Experimental results

[measured] CaZn(CO3)2 (minrecordite, R-3, hexagonal axes, 30 atoms per cell): volume of the conventional unit cell = 322 Å³
[measured] Fe4CoPB2 (alloy, I4/mcm, Z = 4, powder XRD): volume of the conventional unit cell = 308 Å³
[measured] PrSn3 (Pm-3m, Z = 1, diffraction): volume of the conventional unit cell = 105 Å³
[measured] KCl (face-centered cubic, Fm-3m, Z = 4, powder): volume of the conventional unit cell = 249 Å³
[measured] FeSn2 (I4/mcm, 12 atoms per cell, diffraction): volume of the conventional unit cell = 228 Å³
[measured] Ba3Ta6Si4O26 (P-62m, 39 atoms per cell, diffraction): volume of the conventional unit cell = 545 Å³
[measured] K2PbO3 (Cmc21, Z = 4): volume of the conventional unit cell = 451 Å³
[measured] Y2CuO4 (I4/mmm, Z = 2, powder, X-ray diffraction): volume of the conventional unit cell = 175 Å³
[measured] NiTe (P63/mmc, 4 atoms per cell, 293 K): volume of the conventional unit cell = 73 Å³
[measured] BaTm2Te4 (Pnma, Z = 4, diffraction): volume of the conventional unit cell = 956 Å³
[measured] CaAu2O4 (I41/a, Z = 4, diffraction): volume of the conventional unit cell = 360 Å³
[measured] HgTe (F-43m, 8 atoms per cell, diffraction): volume of the conventional unit cell = 268 Å³
[measured] SbH6CN3F4 (P212121, 60 atoms per cell, diffraction): volume of the conventional unit cell = 657 Å³
[measured] InAs (F-43m, 8 atoms per cell, single crystal, 300 K): volume of the conventional unit cell = 221 Å³
[measured] URhS3 (Pnma, Z = 4, diffraction): volume of the conventional unit cell = 367 Å³
[measured] Na3AlF6 (P21/c, Z = 2, diffraction): volume of the conventional unit cell = 235 Å³
[measured] Mg2Sn (Fm-3m, 12 atoms per cell, diffraction): volume of the conventional unit cell = 310 Å³
[measured] GdCu3(OH)6Cl3 (trigonal kagome layered, P-3m1, Z = 1, 4 K, powder XRD): volume of the conventional unit cell = 223 Å³
[measured] Hg3S2Cl2 (I213, 28 atoms per cell, Guinier powder X-ray diffraction): volume of the conventional unit cell = 714 Å³
[measured] AlB2 (P6/mmm, 3 atoms per cell, X-ray powder diffraction): volume of the conventional unit cell = 25 Å³
[measured] SbRh (Pnma, Z = 4, diffraction): volume of the conventional unit cell = 146 Å³
[measured] RbPdPS4 (I4/mcm, Z = 4, X-ray diffraction): volume of the conventional unit cell = 842 Å³
[measured] LiH (rock-salt, Fm-3m, Z = 4, single crystal, 298 K, tritide, 7LiT isotopic composition, x-ray diffraction): volume of the conventional unit cell = 67 Å³
[measured] UAl3 (Pm-3m, Z = 1, powder, 293 K, X-ray diffraction): volume of the conventional unit cell = 78 Å³
[measured] NpB6 (CaB6 type, Pm-3m, Z = 1): volume of the conventional unit cell = 70 Å³
[measured] NaS2 (I-42d, 48 atoms per cell, diffraction): volume of the conventional unit cell = 1090 Å³
[measured] NbSbO4 (Pna21, Z = 4, diffraction): volume of the conventional unit cell = 323 Å³
[measured] RbMn(BeF3)3 (benitoite type, P-6c2, 28 atoms per cell, powder): volume of the conventional unit cell = 393 Å³
[measured] Li2BeF4 (H1_3 type, R-3, hexagonal axes, 126 atoms per cell): volume of the conventional unit cell = 1340 Å³
[measured] Cu2CdSnSe4 (stannite, I-42m, Z = 2, 300 K): volume of the conventional unit cell = 388 Å³
[measured] Cd5(PO4)3Cl (apatite, P63/m, Z = 2, single crystal): volume of the conventional unit cell = 521 Å³
[measured] Ba3Ge2O4Te3 (trigonal, R3m, hexagonal axes, Z = 3): volume of the conventional unit cell = 932 Å³